DFT results

| compound | symmetry | system | method | remark | result | experiment |
|---|---|---|---|---|---|---|
| B2 TiCo | - | (110)-oriented surface, top layer TiCo, then TiCo | r²SCAN | - | sphere-integrated magnetisation of the outermost cobalt atoms 1.16 Bohr magnetons | - |
| rock-salt ZrS | Fm-3m | - | PBEsol | - | V/N 17.2 Å³/atom | ZrS (P4/nmm): volume 19.88 Å³/atom (diffraction) |
| amorphous Hf95La5 oxide | - | - | r2SCAN+rVV10 | a learned potential made the glass | vibrational specific heat (harmonic, T = 100 K) 0.117 kJ/(kg K); vibrational specific heat (harmonic, T = 150 K) 0.172 kJ/(kg K); vibrational specific heat (harmonic, T = 200 K) 0.216 kJ/(kg K); vibrational specific heat (harmonic, T = 250 K) 0.248 kJ/(kg K); vibrational specific heat (harmonic, T = 300 K) 0.272 kJ/(kg K); vibrational specific heat (harmonic, T = 400 K) 0.302 kJ/(kg K) | - |
| KSrCu<sub>2</sub>Cl<sub>6</sub> | No. 2 | - | r2SCAN+rVV10 | - | closest Cu–Cl contact distance 2.18 angstrom; closest Sr–Cl contact distance 2.87 angstrom; closest K–Cl contact distance 3.05 angstrom | - |
| HfTiBr<sub>6</sub> | No. 162 | biaxial ε<sub>∥</sub> = +1.5%, (11-20) plane | r2SCAN+D3(BJ) | doubtful: the run may have ended in a false, metastable or unconverged electronic or spin state | electronic density of states near the Fermi level (within about 0.2 eV) 0.654 states/eV per atom; spin polarization near the Fermi level 83.85 %; max. atomic spin moment m<sub>s</sub> 0.672 Bohr magnetons; strain energy per atom 2.061 meV/atom; mean in-plane stress (negative in compression) 0.699 GPa | - |
| Cs2PbCrCl6 | I4/m | - | r2SCAN+U+rVV10 | - | electron DOS effective mass 8.1 m_0; N<sub>c</sub> at 300 K 5.7e+20 per cm³; spacing of the two lowest conduction bands in the spin channel of the CBM 1.30 eV; effective mass of holes 3.2 m_0; density-of-states mass m<sub>d</sub>* for holes 3.0 m_0; effective valence band density of states (300 K) 1.3e+20 per cm³ | - |
| chalcopyrite MgSiP2 | I-42d | holes | PBEsol on HSE06 bands+SOC | - | μ<sub>drift</sub> (∥ a, 300 K) 220 cm²/Vs; drift mobility along the c axis at 300 K 350 cm²/Vs | - |
| MgHf<sub>5</sub>N<sub>6</sub> | No. 12 | - | r²SCAN | - | V/N 11.4 Å³/atom | - |
| SrW<sub>6</sub>Br<sub>6</sub>Cl<sub>8</sub> | No. 148 | (01-15)-oriented surface | r²SCAN | may be polar | surface formation energy 0.23 J/m^2 | - |
| BaFeSi | No. 63 | - | r2SCAN+rVV10 | elastically unstable | elastic stiffness constant C<sub>11</sub> 103 GPa; elastic stiffness constant C<sub>12</sub> 6.3 GPa; elastic stiffness constant C<sub>13</sub> -4.9 GPa; elastic stiffness constant C<sub>22</sub> 20.0 GPa; elastic stiffness constant C<sub>23</sub> 9.0 GPa; elastic stiffness constant C<sub>33</sub> 75.5 GPa | - |
| Eu<sub>2</sub>PI | No. 166 | - | r2SCAN+rVV10 | - | net magnetization 3.50 μ_B/atom | - |
| SrBi7Ti6O24 | P1 | - | r²SCAN | - | spin contribution to the total magnetic moment with SOC 1.00 μB per formula unit | - |
| W<sub>2</sub>B<sub>3</sub> | No. 44 | - | PBEsol | - | frequency of the lowest Γ-point optical mode (negative values denote imaginary frequencies) 146.4 cm⁻¹; electron-phonon mass enhancement parameter λ 0.421; average distance an electron travels between collisions at 300 K 9.102 nm | - |
| α-GeTe | No. 160 | (11-20)-oriented surface | r2SCAN+D4 | - | surface formation energy 0.47 J/m^2 | - |
| CrHI4 | C2/c | - | r2SCAN+U+rVV10 | - | net magnetization 0.50 μ_B/atom | - |
| VPd<sub>3</sub>Pt<sub>3</sub> | No. 176 | - | r²SCAN | - | DOS(E<sub>F</sub>) (with SOC) 0.71 per eV per atom | - |